crystal	symmetry	system	observed	theory	remark	volume [Å³ per atom]
AsHf2Rh	P2_1/m	-	-	r²SCAN	-	18.4
rock-salt BeTe	-	-	-	r²SCAN+rVV10	-	19.2
AgAlMg2Te4	I-42m	-	-	r²SCAN+rVV10	-	31.8
Ba3O8Pb5	I4mm	-	-	LDA	doubtful: it relaxed to a cell whose proportions differ from the given one's by over 8%	18.7
CGe3Pb2	Cm	at 2 GPa	-	r²SCAN	-	23.3
Ag3BaIn	I4mm	-	-	vdW-DF3-opt2	-	25.9
cristobalite-type GeO2	P4_12_12	-	GeO2 (P42/mnm): volume = 9.22 Å³/atom (diffraction)	LDA	-	13.6
Ti3ZnN	Pm-3m	-	-	revTPSS	-	13.6